The (201) surface of GdTa3O9 [C2/m] (ending in Gd over 2 O, from the bulk band edges) was studied in r2SCAN, where its surface EA equals 3.41 eV.

Within HSE06, a (100)-oriented ordered In₀.₁₂₅Ga₀.₈₇₅As surface [F4̄3m, #216] (top layer half a layer of Ga, then 4 As, from the bulk band edges) is found to have a surface EA of 3.90 eV.

Within r2SCAN, a (100)-oriented BeZn₃Se₄ surface [I4̄2m, #121] (8.3-Å-thick slab) is found to have a surface EA of 4.91 eV.

Within HSE06, a (001)-oriented K₃LiP₂O₇ surface [C222₁, #20] (top layer half a layer of K, then O, from the bulk band edges) is found to have a surface EA of -0.92 eV.

a (100)-oriented Y₂MnS₄ surface [Cmc2₁, #36] (top layer Y₂MnS₄, then Y₂MnS₄, from the bulk band edges) was studied in HSE06, where its surface EA equals 4.04 eV.

Within HSE06, a (21̄0)-oriented ZnIn₃AsTe₄ surface [P1, #1] (top layer Te, then ZnIn₃AsTe₃, from the bulk band edges) is found to have a surface EA of 4.21 eV.

a (112)-oriented KPb₂Br₅ surface [I4/mcm, #140] (top layer half a layer of Br, then Br, from the bulk band edges) was studied in r²SCAN+rVV10, where its surface EA equals 3.50 eV.

Within HSE06, a (101)-oriented AgInSeS surface [I2₁2₁2₁, #24] (top layer Se, then In, from the bulk band edges) is found to have a surface EA of 4.93 eV.

The (101) surface of Gd2NiO4 [I4/mmm] (ending in O over Gd, from the bulk band edges) was studied in r²SCAN+U, where its surface EA equals 2.11 eV.

Within rev-vdW-DF2, a (110)-oriented CsBH₄ surface [F4̄3m, #216] (12.8-Å-thick slab) is found to have a surface EA of 1.56 eV.

a (110)-oriented CuMg₂InSe₄ surface [Cm, #8] (top layer Cu, then Se, from the bulk band edges) was studied in HSE06, where its surface EA equals 4.55 eV.

Within r2SCAN, a (112̄0)-oriented NaMn(CN)₃ surface [R3̄, #148] (top layer N (out of CN₂), then C, N, CN (out of CN₂), C, Na₂Mn₂, C and CN₂, from the bulk band edges) is found to have a surface EA of 5.31 eV.

a (110)-oriented CuCrHfS₄ surface [Imma, #74] (top layer half a layer of Cu, then S, from the bulk band edges) was studied in HSE06, where its surface EA equals 4.78 eV.

The (110) surface of Tl2CdGeTe4 [I-42m] (ending in half a plane of Tl over Te, from the bulk band edges) was studied in HSE06, where its surface EA equals 3.64 eV.

a (010)-oriented Ca₇NbSi₂N₉ surface [P2₁/m, #11] (top layer half a layer of Ca, then Ca, half a layer of Ca and 2 N, from the bulk band edges) was studied in HSE06 (remark: The ionisation energy lies outside the usual range, so it may be wrong), where its surface EA equals -1.32 eV.

The (110) surface of Cd4TeSeS2 [I-42m] (ending in Cd2TeSe over Cd, from the bulk band edges) was studied in r²SCAN+rVV10, where its surface EA equals 4.94 eV.

Within r²SCAN+rVV10, the (100) surface of Hg2Cd2ZnTe5 [I-4m2] (ending in Hg2Cd2ZnTe5 over Hg2Cd2ZnTe5, from the bulk band edges) is found to have a surface EA of 4.76 eV.

a (010)-oriented CsLuCdTe₃ surface [Cmcm, #63] (top layer half a layer of Cs, then 2 Te, from the bulk band edges) was studied in r²SCAN+rVV10, where its surface EA equals 0.89 eV.

a (0001)-oriented TlYTe₂ surface [R3̄m, #166] (top layer half a layer of Tl, then Te, from the bulk band edges) was studied in HSE06, where its surface EA equals 2.35 eV.

Measurements on GeS (Pnma) find a surface electron affinity of 4.11 eV (photoemission ionisation energy minus band gap). a (101)-oriented alpha-GeS surface (top layer half a layer of Ge, then Ge and S, from the bulk band edges) was studied in HSE06, where its surface EA equals 3.57 eV.

a (120)-oriented Ta₄Rh₅Sb₅ surface [I4̄, #82] (top layer Ta₄Rh₅Sb₅, then Ta₄Rh₅Sb₅, from the bulk band edges) was studied in r2SCAN, where its surface EA equals 3.68 eV.

The (100) surface of In2Al3P5 [C2] (8.9 Å film) was studied in PBEsol+D3(BJ), where its surface EA equals 3.57 eV.